{"formula": "Ba3P4O13", "sg": "P1", "xc": "r²SCAN", "hydrostatic bulk modulus [GPa]": 51.5}
{"formula": "stronalsite (Al₄SrNa₂Si₄O₁₆)", "xc": "r²SCAN", "hydrostatic bulk modulus [GPa]": 68.1}
{"formula": "Zn₆Nb₂Ti", "sg": "No. 191", "xc": "r²SCAN", "hydrostatic bulk modulus [GPa]": 137}
{"formula": "RuMnTaGe", "sg": "No. 216", "xc": "r²SCAN", "hydrostatic bulk modulus [GPa]": 256}
{"formula": "Al₁₂LaO₁₉", "sg": "No. 186", "xc": "r²SCAN", "hydrostatic bulk modulus [GPa]": 205}
{"formula": "CuHf₄C₂S", "sg": "No. 187", "xc": "r²SCAN", "hydrostatic bulk modulus [GPa]": 159}
{"formula": "C4H9B5La2O15", "sg": "Cc", "xc": "r²SCAN+rVV10", "hydrostatic bulk modulus [GPa]": 48.7}
{"formula": "La2Zr2O7", "sg": "C2/m", "experimental value": "La2Zr2O7 (Fd-3m): bulk modulus 168 GPa (powder, synchrotron XRD in a diamond anvil cell)", "xc": "r²SCAN", "hydrostatic bulk modulus [GPa]": 86.3}
{"formula": "LaCuSnSe2S", "sg": "Cmcm", "xc": "r²SCAN", "hydrostatic bulk modulus [GPa]": 47.4}
{"formula": "Sc₈La₇CaO₂₄", "sg": "No. 6", "xc": "r²SCAN", "hydrostatic bulk modulus [GPa]": 163}
{"formula": "AgBSe₂", "sg": "No. 15", "xc": "r²SCAN+rVV10", "hydrostatic bulk modulus [GPa]": 11.7}
{"formula": "Sb2O3", "sg": "Pccn", "experimental value": "bulk modulus 27 GPa (powder, high-pressure X-ray diffraction)", "xc": "r²SCAN", "hydrostatic bulk modulus [GPa]": 21.7}
{"formula": "ZrRu3B2", "sg": "P6/mmm", "xc": "r²SCAN", "hydrostatic bulk modulus [GPa]": 267}
{"formula": "ZrCdTlF₇", "sg": "No. 63", "xc": "r²SCAN", "hydrostatic bulk modulus [GPa]": 64.3}
{"formula": "AgLaGe₂S₆", "sg": "No. 15", "xc": "r²SCAN", "hydrostatic bulk modulus [GPa]": 26.9}
{"formula": "ZnV₃", "sg": "No. 65", "xc": "r²SCAN", "hydrostatic bulk modulus [GPa]": 117}
{"formula": "NiCuSe₂", "sg": "No. 2", "xc": "r²SCAN", "hydrostatic bulk modulus [GPa]": 58.2}
{"formula": "CoFe₃Ti₄", "sg": "No. 47", "xc": "r²SCAN", "hydrostatic bulk modulus [GPa]": 115}
{"formula": "Bi₂Gd₂O₇", "sg": "No. 227", "xc": "r²SCAN", "hydrostatic bulk modulus [GPa]": 142}
{"formula": "PtAgF₆", "sg": "No. 2", "xc": "r²SCAN", "hydrostatic bulk modulus [GPa]": 32.9}
{"formula": "W₂NdRbO₈", "sg": "No. 15", "xc": "r²SCAN", "hydrostatic bulk modulus [GPa]": 93.3}
{"formula": "Zr4PtSi", "sg": "P4/mcc", "xc": "r²SCAN", "hydrostatic bulk modulus [GPa]": 136}
{"formula": "BaSm2FeS5", "sg": "I4/mcm", "xc": "r²SCAN", "remark": "4f levels left out; 4f moments left out", "hydrostatic bulk modulus [GPa]": 69.0}